DFT results

| Formula | Space group | System | Theory | Remark | Result | measured |
|---|---|---|---|---|---|---|
| MnBa4Sb3O12 | Im-3m, No. 229 | - | r2SCAN+U | - | lattice vibrational entropy at 50 K 38 J/(mol K); lattice vibrational entropy at 100 K 142 J/(mol K); lattice vibrational entropy at 200 K 348 J/(mol K); lattice vibrational entropy at 298 K 508 J/(mol K); lattice vibrational entropy at 600 K 828 J/(mol K); lattice vibrational entropy at 1000 K 1076 J/(mol K) | - |
| Al4RhNi15 | P4/mmm, No. 123 | - | r2SCAN | - | energy above the ground-state hull 42 meV atom⁻¹; E_coh per atom 4.81 eV atom⁻¹; density of states at the Fermi energy 0.72 per eV per atom; Sommerfeld parameter γ from the bare DOS at EF 34.0 mJ/(mol K²); volumetric mass density 8.18 g/cm^3 | - |
| VTiS2Se2 | P-6m2, No. 187 | - | PBEsol+DMFT | - | coefficient of the T-linear term in the electronic heat capacity 19.422 mJ/(mol K²) | - |
| rhombohedral perovskite CuLaO3 | - | +2% uniaxial strain along [11-20] | PBEsol+DMFT | - | coefficient of the T-linear term in the electronic heat capacity 3.600 mJ/(mol K²) | - |
| glassy (Al2O3)0.717(B2O3)0.17(SiO2)0.113 | - | - | r2SCAN+rVV10 | a learned potential made the glass | phonon contribution to the entropy at 300 K 1.50 k_B per atom; zero-point energy 99.4 meV atom⁻¹ | - |
| Ni4TiZr2P4 | Pm, No. 6 | - | r2SCAN | - | energy above the ground-state hull 94 meV atom⁻¹; E_coh per atom 5.42 eV atom⁻¹; density of states at the Fermi energy 0.21 per eV per atom; Sommerfeld parameter γ from the bare DOS at EF 5.3 mJ/(mol K²); volumetric mass density 6.28 g/cm^3 | - |
| NiPd2 | Immm, No. 71 | (110) face, 10.8 Å film | PBEsol+DMFT | - | coefficient of the T-linear term in the electronic heat capacity 28.416 mJ/(mol K²) | - |
| InAg2Sr2 | C2/m, No. 12 | - | r2SCAN | - | energy above the ground-state hull 47 meV atom⁻¹; E_coh per atom 2.70 eV atom⁻¹; density of states at the Fermi energy 0.65 per eV per atom; Sommerfeld parameter γ from the bare DOS at EF 7.65 mJ/(mol K²); volumetric mass density 5.68 g/cm^3 | - |
| Zr5Sb3As | P63/mcm | - | r2SCAN+rVV10, harmonic | - | maximum phonon frequency (r2SCAN) 270 cm^-1; r²SCAN-calculated S_vib at 298 K 315.0 J/(mol K); max. imag. phonon freq. (r2SCAN, listed as negative, 0 if none) 0 cm^-1; RMS displacement of Sb along one axis at 0 K (r2SCAN) 0.034 angstrom; average vibrational frequency of Sb (r2SCAN) 137 cm^-1; average force constant of the Sb atoms from the r2SCAN meta-GGA 148 N/m | - |
| MgCuAgAu | F-43m | - | r2SCAN | - | energy above the ground-state hull 91 meV atom⁻¹; E_coh per atom 3.19 eV atom⁻¹; density of states at the Fermi energy 0.28 per eV per atom; Sommerfeld parameter γ from the bare DOS at EF 2.68 mJ/(mol K²); volumetric mass density 10.32 g/cm^3; formation energy E_f calculated with spin–orbit coupling (SOC) -0.221 eV atom⁻¹ | - |
| FeB4 | Pnnm | +2% uniaxial strain along [010] | PBEsol+DMFT | - | coefficient of the T-linear term in the electronic heat capacity 4.305 mJ/(mol K²) | unstrained FeB4 (Pnnm): Sommerfeld coefficient = 10.2 mJ/(mol K²) (from the specific heat) |
| WGeSi | I4mm, No. 107 | - | PBEsol | - | entropy S at T = 298.15 K 78.90 J/(mol K) | - |
| W2MoSiC4 | P3m1 | - | PBEsol+DMFT | - | coefficient of the T-linear term in the electronic heat capacity 9.544 mJ/(mol K²) | - |
| cubic Ti2C | - | - | r2SCAN | - | lattice vibrational entropy at 50 K 1.2 J/(mol K); lattice vibrational entropy at 100 K 8.7 J/(mol K); lattice vibrational entropy at 200 K 30.3 J/(mol K); lattice vibrational entropy at 298 K 50.4 J/(mol K); lattice vibrational entropy at 600 K 94.8 J/(mol K); lattice vibrational entropy at 1000 K 131.1 J/(mol K) | - |
| fluorite ThO2 | - | - | r2SCAN | - | lattice vibrational entropy at 50 K 4.8 J/(mol K); lattice vibrational entropy at 100 K 17.4 J/(mol K); lattice vibrational entropy at 200 K 44.1 J/(mol K); lattice vibrational entropy at 298 K 66.6 J/(mol K); lattice vibrational entropy at 600 K 113.4 J/(mol K); lattice vibrational entropy at 1000 K 150.6 J/(mol K) | standard entropy = 65.3 J/(mol K) (298 K) |
| Cu3Co5 | Pmm2, No. 25 | - | PBEsol+DMFT | - | coefficient of the T-linear term in the electronic heat capacity 111.92 mJ/(mol K²) | - |
| In2Mg3Li3 | R3m, No. 160 | - | r2SCAN | - | energy above the ground-state hull 0.0 meV atom⁻¹; E_coh per atom 2.10 eV atom⁻¹; density of states at the Fermi energy 0.21 per eV per atom; Sommerfeld parameter γ from the bare DOS at EF 4.00 mJ/(mol K²); volumetric mass density 3.35 g/cm^3 | - |
| Ir3ThB2 | P6/mmm, No. 191 | - | r2SCAN | - | constant-volume heat capacity (Cv, 50 K) 49.8 J/(mol K); constant-volume heat capacity (Cv, 100 K) 84.6 J/(mol K); constant-volume heat capacity (Cv, 200 K) 117.0 J/(mol K); constant-volume heat capacity (Cv, 298 K) 131.4 J/(mol K); constant-volume heat capacity (Cv, 600 K) 144.6 J/(mol K); constant-volume heat capacity (Cv, 1000 K) 147.6 J/(mol K) | - |
| ReWTaHf3B4 | Pm, No. 6 | - | r2SCAN, harmonic | - | ratio of the upper to the lower edge of the first phononic band gap (r2SCAN, 1 if gapless) 2.18; r2SCAN ZPE 57.9 meV atom⁻¹; r²SCAN-calculated S_vib at 298 K 225 J/(mol K) | - |
| α-GeTe | R3m | - | r2SCAN+rVV10 | - | constant-volume heat capacity (Cv, 50 K) 25.6 J/(mol K); constant-volume heat capacity (Cv, 100 K) 40.8 J/(mol K); constant-volume heat capacity (Cv, 200 K) 47.4 J/(mol K); constant-volume heat capacity (Cv, 298 K) 48.6 J/(mol K); constant-volume heat capacity (Cv, 600 K) 49.6 J/(mol K); constant-volume heat capacity (Cv, 1000 K) 49.8 J/(mol K) | heat capacity = 51.9 J/(mol K) (298.15 K) |
| BiAg8Se6 | R-3, No. 148 | - | r2SCAN | - | energy above the ground-state hull 59 meV atom⁻¹; E_coh per atom 2.81 eV atom⁻¹; density of states at the Fermi energy 0.67 per eV per atom; Sommerfeld parameter γ from the bare DOS at EF 23.7 mJ/(mol K²); volumetric mass density 7.35 g/cm^3; formation energy E_f calculated with spin–orbit coupling (SOC) -0.103 eV atom⁻¹ | - |
| Pd9TiY2 | P4/mmm, No. 123 | - | r2SCAN | - | energy above the ground-state hull 3 meV atom⁻¹; E_coh per atom 4.96 eV atom⁻¹; density of states at the Fermi energy 0.32 per eV per atom; Sommerfeld parameter γ from the bare DOS at EF 9.1 mJ/(mol K²); volumetric mass density 10.02 g/cm^3 | - |
| melt-quenched amorphous Ta62Cu38 (at.%) | - | - | r2SCAN | a learned potential made the glass; some cells are partly ordered | phonon contribution to the entropy at 300 K 4.57 k_B per atom; zero-point energy 26.2 meV atom⁻¹ | - |
| RhLaPF | P4/nmm, No. 129 | - | r2SCAN | - | energy above the ground-state hull 28 meV atom⁻¹; E_coh per atom 5.77 eV atom⁻¹; density of states at the Fermi energy 0.24 per eV per atom; Sommerfeld parameter γ from the bare DOS at EF 2.28 mJ/(mol K²); volumetric mass density 7.18 g/cm^3 | - |
| Ga2Co3Ca | P6/mmm, No. 191 | - | r2SCAN | - | energy above the ground-state hull 123 meV atom⁻¹; E_coh per atom 3.83 eV atom⁻¹; density of states at the Fermi energy 0.46 per eV per atom; Sommerfeld parameter γ from the bare DOS at EF 6.54 mJ/(mol K²); volumetric mass density 6.51 g/cm^3 | - |
| BaMn2O9P2 | C2, No. 5 | - | r2SCAN+U | - | constant-volume heat capacity (Cv, 50 K) 43 J/(mol K); constant-volume heat capacity (Cv, 100 K) 104 J/(mol K); constant-volume heat capacity (Cv, 200 K) 186 J/(mol K); constant-volume heat capacity (Cv, 298 K) 237 J/(mol K); constant-volume heat capacity (Cv, 600 K) 307 J/(mol K); constant-volume heat capacity (Cv, 1000 K) 332 J/(mol K) | - |
| Zn4AgCu | P4/mmm, No. 123 | - | r2SCAN | - | energy above the ground-state hull 37 meV atom⁻¹; E_coh per atom 2.15 eV atom⁻¹; density of states at the Fermi energy 0.19 per eV per atom; Sommerfeld parameter γ from the bare DOS at EF 2.64 mJ/(mol K²); volumetric mass density 8.58 g/cm^3 | - |
| BaRh2SnP | I4mm | - | r2SCAN | - | energy above the ground-state hull 0.0 meV atom⁻¹; E_coh per atom 4.84 eV atom⁻¹; density of states at the Fermi energy 0.40 per eV per atom; Sommerfeld parameter γ from the bare DOS at EF 4.75 mJ/(mol K²); volumetric mass density 7.22 g/cm^3; formation energy E_f calculated with spin–orbit coupling (SOC) -0.921 eV atom⁻¹ | - |
| Al2ZrGe | I4/mmm, No. 139 | - | r2SCAN | - | entropy S at T = 298.15 K 113.56 J/(mol K) | - |
| IrNiBaO6 | P312, No. 149 | - | r2SCAN+U | - | lattice vibrational entropy at 50 K 18.9 J/(mol K); lattice vibrational entropy at 100 K 53.1 J/(mol K); lattice vibrational entropy at 200 K 120.6 J/(mol K); lattice vibrational entropy at 298 K 180.9 J/(mol K); lattice vibrational entropy at 600 K 313.2 J/(mol K); lattice vibrational entropy at 1000 K 422.1 J/(mol K) | - |
| CoB | Pnma, No. 62 | - | PBEsol+DMFT | - | coefficient of the T-linear term in the electronic heat capacity 0.624 mJ/(mol K²) | Sommerfeld coefficient = 0.66 mJ/(mol K²) |
| Ni13In9 | C2/m | - | r2SCAN | - | energy above the ground-state hull 56 meV atom⁻¹; E_coh per atom 3.86 eV atom⁻¹; density of states at the Fermi energy 0.52 per eV per atom; Sommerfeld parameter γ from the bare DOS at EF 26.8 mJ/(mol K²); volumetric mass density 9.35 g/cm^3 | - |